Simulation summary

- triclinic AgCrF6 (silver chromium fluoride) in P-1: r2SCAN+U+rVV10 electron effective mass along a direction 12° from [10−1] 2.9 m₀, electron effective mass along a direction 19° from [111] 7.2 m₀, electron effective mass along a direction 7° from [1−11] 20 m₀
- rhombohedral Cr2(CN2)3 in R-3c: DFT-r2SCAN shear modulus 48 GPa, Young's modulus 125 GPa
- P-3m1 Ag2F(10-10) on R-3m Sb2Te3(0001): r2SCAN+rVV10 minimum atom–atom distance between film and substrate 2.69 Å, interfacial dipole 0.88 eV
- Ta2Ir5RuC4 in I4/mmm: MACE-MPA-0 (machine-learned potential) (remark: without LO-TO splitting) highest phonon wavenumber at q = 0 (without LO–TO splitting) 371 1/cm
- hexagonal K6MnSe4 (potassium manganese selenide) in P6_3mc: DFT-HSE06 calculated smallest valence-to-conduction band separation at the same k-point 2.59 eV
- trigonal Ti6In2N (titanium indium nitride) in P-3m1: optB88-vdW (remark: doubtful: it includes the strain energy of another functional's geometry) formation energy per atom -0.61 eV atom⁻¹
- monoclinic K3Fe(CN)6 in P2_1/c: DFT-r2SCAN volume 18.2 Å³ per atom [experiment: K3Fe(CN)6 (Pbcn): volume 18.28 Å³/atom (diffraction)]
- cubic Rb2TeBr6, n-type carriers: r2SCAN+SOC maximum PF/τ at room temperature 11 ×10¹⁰ W/(m K² s), maximum PF/τ at 600 K 26 ×10¹⁰ W/(m K² s), maximum PF/τ at 900 K 36 ×10¹⁰ W/(m K² s)
- tetragonal SrAgPO4 in I-4: DFT-r2SCAN formation energy per atom -2.30 eV atom⁻¹
- VCrFe14 in Cmmm: DFT-r2SCAN net spin moment 1.92 μB/atom
- tetragonal Mg2Pt6B (magnesium platinum boride) in P4/mmm: DFT-r2SCAN plasma frequency 3.67 eV, RMS Fermi velocity 4.08 ×10⁵ m/s, ρ0λ product 16.8 ×10⁻¹⁶ Ω m², ωp,min 3.46 eV, ωp,max 4.04 eV, ρλ product along the best axis 15.2 ×10⁻¹⁶ Ω m²
- tetragonal intermetallic CePd2Al2 in P4/nmm, (113) surface: DFT-r2SCAN surface formation energy 1.34 J/m2
- tetragonal intermetallic Mg4IrCu3 in P4/mmm: DFT-r2SCAN first-neighbor distance r(Mg–Cu) 2.68 Å, first-neighbor distance r(Mg–Ir) 2.68 Å
- tetragonal intermetallic La2MgNi4Ga3 in P-4m2: DFT-r2SCAN hyperbolic bandwidth 0.00 eV, average imaginary part of the interband relative permittivity (800–2500 nm) 37
- sodium bromide (110)/tricalcium tungstate (10-1) interface: r2SCAN+rVV10 ideal work of separation (W_sep) 0.845 J/m2, minimum atom–atom distance between film and substrate 2.23 Å, interfacial dipole -0.0744 eV
- hexagonal intermetallic ZrZn3 in P6_3/mmc, (0001) surface, 4.3-Å-thick slab: DFT-HSE06 calculated band gap 0.00 eV
- tetragonal intermetallic SrLa4In5 in P4/mmm: DFT-r2SCAN In 5p orbital occupancy per atom 2.1, In 5p-band center vs. EF (occupied states) -1.46 eV
- monoclinic C6H9BrINO in P2_1/c: r2SCAN+rVV10 calculated band gap 3.85 eV
- orthorhombic Ba2SnN2 (barium tin nitride) in Cmce: DFT-r2SCAN first-neighbor distance r(Sn–N) 2.07 Å, first-neighbor distance r(Ba–N) 2.70 Å
- trigonal La6Al2SiS14 in P3, n-type carriers: r2SCAN+SOC thermopower S with 1e+18 carriers/cm³ at 600 K -618 μV/K, thermopower S with 1e+19 carriers/cm³ at 600 K -420 μV/K, thermopower S with 1e+20 carriers/cm³ at 600 K -225 μV/K, thermopower S with 1e+21 carriers/cm³ at 600 K -44 μV/K
- RbNaGa2Br8 in R-3: r2SCAN+rVV10 shifted to the HSE06 gap refractive index extrapolated to infinite wavelength 1.80, optical dielectric constant 3.24, optical constant n at 589 nm 1.84, optical anisotropy Δn in the long-wavelength limit 0.015, 589 nm birefringence 0.017, reciprocal dispersive power 30
- monoclinic Ca2MnGeO6 in P2_1/c, at a temperature of 600 K: r2SCAN+U 100 × F_cubic/F_harmonic at classical thermal displacements 21, four-phonon share of heat-carrying phonon scattering in per cent 12, coherences' conductivity κC as a percentage of total lattice thermal conductivity 27
- Ag2BeSiTe4 in I-4, (101) surface: DFT-r2SCAN surface formation energy 0.32 J/m2
- orthorhombic ZnSnN2 in Pna21: DFT-HSE06 κph at room temperature along the most thermally conductive direction, from the BTE at the HSE06 level 47.72 W/mK